When monoclinic Np2LaTl3S6 (C2/m) is calculated with HSE06, the computed smallest direct band-gap energy E_g,dir is 2.29 eV. When tetragonal GaAsO4 (P-421m) is calculated with HSE06, the computed smallest direct band-gap energy E_g,dir is 2.74 eV. We ran AM05 on chalcopyrite InAgS2 and found that its computed smallest direct band-gap energy E_g,dir is 0.36 eV. In the lab, it shows a band gap of 1.9 eV (chalcopyrite, direct, at unspecified low temperature, electroreflectance). We ran HSE06 on monoclinic ZrSrK2Se4 (P2/m) and found that its computed smallest direct band-gap energy E_g,dir is 1.57 eV and its computed E_gap with SO coupling is 1.51 eV. We ran HSE06 on monoclinic ScSbS3 (P21/m) and found that its computed smallest direct band-gap energy E_g,dir is 2.06 eV and its computed E_gap with SO coupling is 1.78 eV. We ran HSE06 on rhombohedral MgAgF3 (R-3c) and found that its computed smallest direct band-gap energy E_g,dir is 4.70 eV and its computed E_gap with SO coupling is 4.14 eV. We ran HSE06 on hexagonal NaCs2Sb (P63/mmc) and found that its computed smallest direct band-gap energy E_g,dir is 1.06 eV, its computed E_gap with SO coupling is 0.88 eV and its computed minimum direct band gap with spin-orbit coupling is 0.88 eV. We ran HSE06 on monoclinic PuIn2YSe4 (P2/m) and found that its computed smallest direct band-gap energy E_g,dir is 1.54 eV. We ran HSE06 on monoclinic KSbS2 (C2/c) and found that its computed smallest direct band-gap energy E_g,dir is 2.25 eV and its computed E_gap with SO coupling is 2.13 eV. In experiments on KSbS2 (C2/c), the band gap is 1.67 eV (polycrystal, 300 K, database entry flagged as not calculated). When monoclinic CoLi3Na3F8 (C2/m) is calculated with HSE06, the computed smallest direct band-gap energy E_g,dir is 4.97 eV. We ran HSE06 on tetragonal AlGaZnS4 (I-4) and found that its computed smallest direct band-gap energy E_g,dir is 4.08 eV. We ran HSE06 on monoclinic SnCdAg2Te3Se (Cm) and found that its computed smallest direct band-gap energy E_g,dir is 0.57 eV.